Simulation summary

compound; space group; case; method; remark; result; experimental value
SrCa2SbN; P4/mmm, #123; -; r2SCAN + spin-orbit coupling; The undoped crystal's own electrons and holes change the coefficient by 10 μV/K or more up to 10¹⁸ per cm³ at 600 K and up to 10¹⁹ at 900 K, and the second set's often at heavier doping and lower temperature too. Those values hang on the gap, and on giving electrons and holes the same relaxation time. r2SCAN usually makes a gap too narrow. HSE06 gives these bands a gap of 0.87 eV; "ratio of a-axis electrical conductivity to relaxation time at 300 K without doping 3.5e-05 ×10¹⁸ per Ω m s; ratio of a-axis electrical conductivity to relaxation time at 600 K without doping 0.017 ×10¹⁸ per Ω m s; ratio of a-axis electrical conductivity to relaxation time at 900 K without doping 0.18 ×10¹⁸ per Ω m s; σc/τ (undoped, 300 K) 8.7e-05 ×10¹⁸ per Ω m s; σc/τ (undoped, 600 K) 0.034 ×10¹⁸ per Ω m s; σc/τ (undoped, 900 K) 0.32 ×10¹⁸ per Ω m s"; -
Gd4Te7; P-4m2, #115; -; Boltzmann equation in r2SCAN; "without scattering by electrons or spins; metallic, and in good metals electrons carry most of the heat; the lattice part leaves out scattering by electrons, so may be too high"; "ratio of maximum to minimum directional lattice thermal conductivity at 300 K from the Boltzmann transport equation with the r2SCAN functional 1.79; lowest directional κL at 300 K (r2SCAN, phonon BTE) 1.56 W m-1 K-1; average lattice thermal conductivity at 300 K (r2SCAN) 2.4 W m-1 K-1"; -
YRhTe; F-43m; -; HSE06; -; "high-frequency dielectric constant 13.1; RI 3.62; optical birefringence 0.000; sub-bandgap reflectance 0.321; electronic contribution to the polarizability 13.1 Å³ per formula unit"; -
FeIr2Rh; Pmm2, #25; (110) face, 4.3 Å thick layer; LDA+SOC; not the ground state; magnetic moment 0.7 Bohr magnetons per atom; -
Zr3TlIn2; P4/mmm, #123; -; r2SCAN; -; "reflectance at a wavelength of 450 nm 47 %; reflectance at a wavelength of 550 nm 45 %; reflectance at a wavelength of 633 nm 49 %; reflectance at a wavelength of 650 nm 50 %"; -
Na3VBr6; C2, #5; -; r2SCAN+U+rVV10; -; magnetization 0.084 T; -
K4Pm3AcO8; R-3m, #166; -; r2SCAN; -; "m* of holes parallel to the (001) plane 1.2 mₑ; mh* along c 4.8 mₑ"; -
CrNi5As; P4/mmm, #123; -; r2SCAN; -; m(Cr) 2.66 μ_B; -
Al4SbAs3; P-43m, #215; -; r2SCAN+rVV10; without LO-TO splitting; ω_max(Γ) 395 cm^-1; -
Pd5Zn2P; Pbam, #55; -; r2SCAN; -; "average Bader charge of Pd -0.21 e; average Bader charge of Zn 0.52 e; average Bader charge of P 0.03 e"; -
BaPtZn3; Pm-3m, #221; -; r2SCAN; metallic, and in good metals electrons carry most of the heat; "Pugh ratio (K/G) 2.46; compressional wave velocity 3.83 km/s; transverse elastic wave velocity vt 1.97 km/s; mean sound velocity vm 2.20 km/s; Debye temperature TD 229 K; minimum lattice contribution to the thermal conductivity 0.53 W m-1 K-1"; -
Li2BaSiO4; I-42m, #121; lattice parameters set to Li2BaGeO4 values; HSE06; -; theoretical electronic band gap 6.2 eV; -
LiIn2NpCl6; C2/m, #12; -; r2SCAN+rVV10; -; "distance between the nearest lithium and chlorine atoms 2.51 Å; distance between the nearest neptunium and chlorine atoms 2.71 Å; distance between the nearest indium and chlorine atoms 3.10 Å"; -
CaZrBi; I4/mmm, #139; -; r2SCAN+rVV10; -; "number of electrons in occupied 4d states per Zr atom 3.2; Zr 4d-band center vs. EF (occupied states) -1.35 eV; number of electrons in occupied 6s states per Bi atom 1.7; Bi 6s-band center vs. EF (occupied states) -11.40 eV; number of electrons in occupied 6p states per Bi atom 4.4; Bi 6p-band center vs. EF (occupied states) -2.97 eV"; -
CuMg2InSe4; Cm; -; r2SCAN + spin-orbit coupling; The undoped crystal's own electrons and holes change the coefficient by 10 μV/K or more up to 10¹⁸ per cm³ at 300 K, up to 10¹⁹ at 600 K and up to 10²⁰ at 900 K, and the second set's often at heavier doping and lower temperature too. Those values, of which some even have their sign reversed, hang on the gap, and on giving electrons and holes the same relaxation time. r2SCAN usually makes a gap too narrow. HSE06 gives these bands a gap of 1.02 eV; "Seebeck coeff. (intrinsic, 3rd most conductive direction, 300 K) -446 μV/K; Seebeck coeff. (intrinsic, 3rd most conductive direction, 600 K) -237 μV/K; Seebeck coeff. (intrinsic, 3rd most conductive direction, 900 K) -172 μV/K"; -
C12H19O4P; P21; -; HSE06; -; "theoretical min. direct gap 5.54 eV; bandgap calculated with spin–orbit coupling (SOC) 5.52 eV"; -
NbIrSi2; Pmc21, #26; -; optPBE-vdW; -; cell volume per atom 15 A^3/atom; -
CaLa2Hg3; P4/mmm, #123; -; r2SCAN; -; ΔHf -0.6 eV atom⁻¹; -
Y6CrSi2S14; P1, #1; -; r2SCAN; -; "Pugh ratio (K/G) 2.09; compressional wave velocity 5.56 km/s; transverse elastic wave velocity vt 3.01 km/s; mean sound velocity vm 3.35 km/s; Debye temperature TD 363 K; minimum lattice contribution to the thermal conductivity 0.85 W m-1 K-1"; -
Tl2NbO3F; I4mm; -; r2SCAN; -; cell volume per atom 17 A^3/atom; -
ScFeGa5; P4/mmm, #123; -; r2SCAN; -; wavenumber of the lowest-lying optical phonon at the Brillouin zone centre (negative if imaginary) 96.31 cm^-1; -
In2AlF9; P321; -; r2SCAN; signs depend on the cell's orientation; "clamped-ion electro-optic coefficient r41 0.00 pm/V; clamped-ion electro-optic coefficient r11 0.09 pm/V"; -
ZrSnTe4; Cmc21; -; r2SCAN+rVV10 and r2SCAN; signs depend on the cell's orientation; "piezo coefficient d15 0.8 pC/N; piezo coefficient d24 16.1 pC/N; piezo coefficient d31 -0.6 pC/N; piezo coefficient d32 3.1 pC/N; piezo coefficient d33 2.3 pC/N"; -
HgIn2PaI6; R3, #146; -; r2SCAN+rVV10; -; "mean atoms-in-molecules (AIM) basin volume for Hg 45.9 Å^3; mean atoms-in-molecules (AIM) basin volume for In 31.1 Å^3; mean atoms-in-molecules (AIM) basin volume for Pa 22.4 Å^3; mean atoms-in-molecules (AIM) basin volume for I 52.0 Å^3"; -
IrTeCl; P3m1, #156; -; rev-vdW-DF2; -; electron band mass 0.86 mₑ; -
RbCuCl3; C2/c, #15; -; r2SCAN+U+rVV10; -; cell volume per atom 25 A^3/atom; RbCuCl3 (Pbcn): volume = 25.63 Å³/atom (diffraction)
Sr2Pt2Sn; C2/c, #15; -; r2SCAN; -; "mean atoms-in-molecules (AIM) basin volume for Sr 19.2 Å^3; mean atoms-in-molecules (AIM) basin volume for Pt 29.2 Å^3; mean atoms-in-molecules (AIM) basin volume for Sn 28.5 Å^3"; -
Ti2Mo2S5Te3; P3m1, #156; -; rVV10; -; ΔHf -0.8 eV atom⁻¹; -
PrRh3C; Pm-3m; -; r2SCAN; -; "intraband plasma frequency Ωp 2.7 eV; square root of the mean-square Fermi velocity 0.54 ×10⁶ m/s; electron–phonon coupling-weighted log-average phonon energy ħω_log 15 meV; root-mean-square phonon energy ħω_2 weighted by electron–phonon coupling 24 meV; λ⟨(ħω)²⟩ 140 meV²; phonon energy at 50% of the integrated e-ph coupling strength λ 15 meV"; -
Sr3AlAs3; Cmce, #64; -; Boltzmann equation in the hybrid HSE06; -; "coherence fraction κC/κL at 300 K (HSE06, BTE) 13.00 %; κL anisotropy (max/min) at 300 K from the HSE06 phonon BTE 1.26; κL along the lowest-κ direction at 300 K (HSE06, BTE) 1.49 W m-1 K-1; average phonon linewidth-to-frequency ratio at 300 K from the Boltzmann transport equation with HSE06 1.60 %; average lattice thermal conductivity at 300 K (HSE06) 1.62 W m-1 K-1"; -
spinel ZnCr2S4; Fd-3m; -; r2SCAN+D4; -; spin moment at the Cr site 2.76 μ_B; -
YCoC; P42/mmc; (100) surface; r2SCAN; -; specific surface energy 2.0 J m⁻²; -